Calculated properties

YLuNi2Sb2 (No. 115)
functional: PET-OMAD-S (machine-learned potential)
G_Hill: 55.30 GPa
Young's modulus (Voigt–Reuss–Hill average): 140.3 GPa
largest normal-mode wavenumber at the simulation cell's Brillouin-zone center: 214.3 1/cm
E_mix (ref. LuNiSb and YNiSb, both F-43m): 3.81 meV per atom
Hill-averaged Poisson ratio: 0.269
polycrystalline longitudinal elastic wave velocity v_l: 4.520 km/s

vacancy-ordered double perovskite dipotassium hexachloropalladate, temperature: 600, doping: 21
functional: r2SCAN's bands with HSE06's correction to the gap (with spin-orbit coupling)
theoretical band gap with SOC (negative for band overlap): 2.14 eV

LiAs (P212121)
functional: DFT-r2SCAN
volumetric mass density: 3.65 g/cm^3
cohesion energy: 2.79 eV/atom
measured: LiAs (monoclinic, P21/c): density 3.77 g/cm³ (X-ray)

Mn2O3 (Im-3)
functional: DFT-HSE06
electronic band gap at the HSE06 level: 0.00 eV
measured: Mn2O3 (ζ, perovskite, P-1): band gap 0.45 eV (direct)

Ta2NbCN2 (No. 187)
functional: DFT-r2SCAN
remark: doubtful
λ_e-ph: 0.341

rosiaite-type calcium metaantimonate
functional: DFT-PBEsol
remark: without LO-TO splitting
highest phonon wavenumber at q = 0 (without LO–TO splitting): 647 1/cm

La2Co2Cl (P-6m2)
functional: PBEsol+DMFT at 600 K with a fixed double counting
proportion of states on the magnetic ions at the poorer edge of the DMFT band gap, defined as 0 if the gap is absent or set by a broad band: 0.0 %

CuPt-ordered In0.5Al0.5P (No. 160)
functional: DFT-r2SCAN
theoretical VBM–CBM gap: 1.7 eV
measured: In0.5Al0.5P (alloy, F-43m): smallest direct gap 2.61 eV (film, 6e+17 carriers per cm³, p-type cladding layer in laser structure, photoreflectance)

Ag2BeCl6 (No. 5)
functional: r2SCAN+rVV10
volumetric mass density: 3.72 g/cm^3
cohesion energy: 2.91 eV/atom
total density of states (TDOS) at E_F: 0.197 per eV per atom

zinc-blende cadmium(II) selenide (No. 216)
functional: DFT-PBEsol
bulk elastic modulus: 52 GPa
measured: CdSe (wurtzite, P63mc): bulk modulus 53 GPa

CsBr3F (No. 123)
functional: r2SCAN, for the best-conducting or the mean polarisation
lowest plasmon energy for the electric field along the most conductive direction or averaged over directions: 2.30 eV

YMgAg (No. 189)
functional: DFT-r2SCAN
bulk elastic modulus: 62 GPa